Simulation summary

Calculations on monoclinic C22H16O2 (Pc) with HSE06 hybrid DFT yield a calculated band gap of 2.97 eV.
Calculations on monoclinic Bi1 Se1 Sn4 Te2 (P2/m) with r2SCAN+rVV10 yield an elastic constant C44 of 35.7 GPa, an elastic constant C55 of 31.8 GPa, an elastic constant C66 of 24.6 GPa, an elastic constant C15 of -12.8 GPa, an elastic constant C25 of 14.2 GPa and an elastic constant C35 of 0.3 GPa.
Calculations on Sc3AgS (Pnma) with r2SCAN meta-GGA yield a nearest-neighbour bond length d(Sc–S) of 2.52 Å and a nearest-neighbour bond length d(Sc–Ag) of 2.80 Å.
With r2SCAN with spin–orbit coupling, we obtain for rhombohedral Cs1 Cu1 K4 Sb2 (R-3m) a r2SCAN E_g w/ SOC of 1.30 eV.
With r2SCAN meta-GGA, we obtain for non-crystalline Ca-Ti-Zr-Ni (21 at.% Ti, 18 at.% Zr and 7 at.% Ni, balance Ca) (remark: a learned potential made the glass; the alloy has partly unmixed) a material density of 2.77 g/cc.
With r2SCAN with HSE06 band edges, we obtain for a N-on-Si antisite (NSi) in orthorhombic Ba5 N6 Si2 (P212121) (crystallographic site 4a located at 0.19, 0.38, 0.15) a (+/-) thermodynamic transition level above the valence band edge of 1.34 eV, a (+/-) thermodynamic transition level below the conduction band edge of 1.13 eV and a (-/3-) thermodynamic transition level above the valence band edge of 2.22 eV.
With r2SCAN with spin–orbit coupling, we obtain for triclinic C10H12INO6S (P1) a r2SCAN E_g w/ SOC of 3.79 eV.
Calculations on rhombohedral Al1 Na4 O8 Sc3 (R-3m) with r2SCAN shifted to the HSE06 gap yield a static refractive index n(0) of 1.81, an ion-clamped dielectric constant of 3.27, a n at 589 nm of 1.83, a long-wavelength birefringence of 0.094, a 589 nm birefringence of 0.101 and a ν_d of 43.
Calculations on orthorhombic dicalcium manganate (Cmce) with r2SCAN+U yield a shear elastic modulus of 82.4 GPa, an E of 210 GPa, a Poisson's ratio of 0.27, a D_calc of 4.10 g/cc, a bulk modulus (K) of 155 GPa and a universal anisotropy index A^U of 0.25. Experimentally, Ca2MnO4 (K2NiF4 type, I4/mmm) has a density of 4.067 g/cm³ (powder, 298 K, from measured lattice constants, X-ray density).
With r2SCAN+rVV10, we obtain for a Rh (100)/InGaO3 (11-20) stack a shortest nearest-neighbor distance across the interface of 2.13 Å and an interface dipole potential step ΔV of 1.09 eV.
Calculations on corundum-type vanadium sesquioxide with optB86b-vdW yield an isotropic modulus of rigidity of 98.1 GPa, an isotropic Young's modulus of 255 GPa, an isotropic Poisson's ratio of 0.302, a second-order elastic constant C11 of 305 GPa, a second-order elastic constant C12 of 134 GPa and a second-order elastic constant C13 of 182 GPa. When it is measured, the shear modulus is 81.2 GPa (α-Al2O3 type (trigonal), single crystal, 298 K, Hill average, ultrasonic pulse), the Poisson's ratio is 0.294 (α-Al2O3 type (trigonal), single crystal, 298 K, Hill average, ultrasonic pulse), the C11 is 265 GPa (high-temperature metallic phase, 298 K), the C12 is 71 GPa (trigonal, single crystal, 293 K, ultrasonic) and the C13 is 150 GPa (high-temperature metallic phase, 273 K).
With CAM-B3LYP, we obtain for rhombohedral In2 P2 Sr1 (R-3m) a calculated lowest direct bandgap of 3.116 eV.
With r2SCAN meta-GGA, we obtain for trigonal Ag1 O6 Te2 (P-31m) an ε′(633 nm) of 3.5 and an imaginary dielectric function ε_2(633 nm) of 1.8.
With r2SCAN+rVV10, we obtain for TiSi2-type RuAl2 a calculated band gap of 0.18 eV. In experiments on RuAl2 (Fddd), the band gap is 0.3 eV (polycrystal, 95% dense, Arrhenius fit of resistivity above 500 K).
With r2SCAN meta-GGA, we obtain for Ag2Sn2Bi (P4/mbm) an average atomic basin volume of silver from Bader analysis of 20.6 Å3, an average atomic basin volume of tin from Bader analysis of 24.4 Å3 and an average atomic basin volume of bismuth from Bader analysis of 29.9 Å3.
With r2SCAN meta-GGA, we obtain for CaY2F8 (P4/mmm) a heat of formation of -4.34 eV atom⁻¹.
Calculations on hexagonal C1 In1 Mn2 (P63/mmc) with r2SCAN meta-GGA (remark: metallic, and in good metals electrons carry most of the heat) yield a K/G of 1.50, a P-wave velocity V_P of 5.80 km s⁻¹, a shear wave velocity of 3.45 km s⁻¹, a Debye sound velocity v_D of 3.82 km s⁻¹, a θ_D of 485 K and a minimum lattice thermal conductivity of 1.3 W/mK.
With HSE06+D3(BJ), we obtain for Bi2S2Te (C2/m) (remark: without LO-TO splitting) an ω_max(Γ) of 258 cm⁻¹.
Calculations on Se-As-In glass (35 at.% As and 17 at.% In, balance Se) with r2SCAN+rVV10 (remark: a learned potential made the glass; its conductivities tend to be high) yield a k_min(300 K) in the Cahill-Pohl model of 0.32 W/mK, a Cahill-Pohl lower limit to the thermal conductivity at high T of 0.33 W/mK, a longitudinal acoustic (LA) sound velocity v_LA of 2.61 km s⁻¹ and a shear wave velocity of 1.40 km s⁻¹.
With r2SCAN meta-GGA, we obtain for tetragonal Cs1 N3 Zr2 (I4/mmm) a magnetic moment of 0.00 μB/atom.
With r2SCAN meta-GGA, we obtain for monoclinic Hg3 O6 V2 (C2/m) a heat of formation of -1.67 eV atom⁻¹.
Calculations on hexagonal F9 Rb1 Zn3 (P6/mmm) with r2SCAN meta-GGA yield an average QTAIM charge of Rb of 0.94 e, an average QTAIM charge of Zn of 1.71 e and an average QTAIM charge of F of -0.68 e.
Calculations on cubic In2 Ni1 (Fm-3m) with HISS yield a lowest optical phonon frequency at Γ (imaginary shown as negative) of 141.7 cm⁻¹.
With r2SCAN meta-GGA, we obtain for orthorhombic H7 O8 P3 U1 (P212121) an E_hull of 109 meV/atom, a cohesive energy of 4.42 eV atom⁻¹, a D_calc of 3.42 g/cc and a formation energy E_f calculated with spin–orbit coupling (SOC) of -1.550 eV atom⁻¹.
With HSE06 with spin–orbit coupling, we obtain for conduction-band electrons in orthorhombic Au2 S4 Sn1 Sr1 (I222) an absolute Seebeck coefficient S(T = 600 K) at doping level N = 1e+18 cm⁻³ of -468 μV/K, an absolute Seebeck coefficient S(T = 600 K) at doping level N = 1e+19 cm⁻³ of -273 μV/K, an absolute Seebeck coefficient S(T = 600 K) at doping level N = 1e+20 cm⁻³ of -107 μV/K and an absolute Seebeck coefficient S(T = 600 K) at doping level N = 1e+21 cm⁻³ of -47 μV/K.
Calculations on orthorhombic Ga1 Ir4 Mn3 (Pmmm) with r2SCAN with spin–orbit coupling yield a magneto-crystalline anisotropy energy density K_MCA of 4.85 MJ/m³ and a MAE of 1.1 meV per magnetic atom.
With r2SCAN meta-GGA, we obtain for monoclinic Co1 Cr2 Se4(001) (C2/m) (film thickness 16.3 Å) a work function of 5.18 eV.
Calculations on cubic silicon tetrachloride (I-43m) (0.5 GPa) with TASK yield an onset energy of strong light absorption (abs. coeff. 10/μm) of 8.749 eV, a R at 589 nm of 4.267 %, a n at 589 nm of 1.521, a k (589 nm) of 0.000, a n at 193 nm of 1.674 and a k (193 nm) of 0.000.
With r2SCAN meta-GGA, we obtain for a neutral missing Zn atom (VZn) in chalcopyrite zinc tin nitride (zinc chemical potential at its upper limit) a variation of the total magnetic moment of 0.0 μ_B.
With r2SCAN+rVV10, we obtain for a BiPO4 (0001)/Sb2TeSe2 (0001) stack a work of separation (WoS) of 0.30 J m⁻² and a shortest nearest-neighbor distance across the interface of 2.90 Å.
With HSE06 with spin–orbit coupling, we obtain for hole carriers in monoclinic Cd1 Cu2 S2 Se2 Sn1 (C2) an absolute Seebeck coefficient S(T = 600 K) at doping level N = 1e+18 cm⁻³ of 645 μV/K, an absolute Seebeck coefficient S(T = 600 K) at doping level N = 1e+19 cm⁻³ of 448 μV/K, an absolute Seebeck coefficient S(T = 600 K) at doping level N = 1e+20 cm⁻³ of 260 μV/K and an absolute Seebeck coefficient S(T = 600 K) at doping level N = 1e+21 cm⁻³ of 108 μV/K.
With r2SCAN+rVV10, we obtain for monoclinic C10H10MnN4O10 (P21/c) a nearest-neighbour bond length d(O–H) of 0.98 Å, a nearest-neighbour bond length d(N–H) of 1.02 Å, a nearest-neighbour bond length d(C–H) of 1.08 Å, a nearest-neighbour bond length d(C–O) of 1.22 Å, a nearest-neighbour bond length d(C–N) of 1.32 Å and a nearest-neighbour bond length d(Mn–O) of 2.19 Å.